Simulation summary

LDA gives vanadium-site P in zircon-type O4ScV (I41/amd, No. 141) (1 in 6) a calculated width of the largest electronic gap close to E_F of 2.642 eV and a calculated HOMO-LUMO gap of 2.642 eV. In experiments on undoped O4ScV (I41/amd), the optical gap is 3.49 eV (77 K, lowest band of the luminescence excitation spectrum).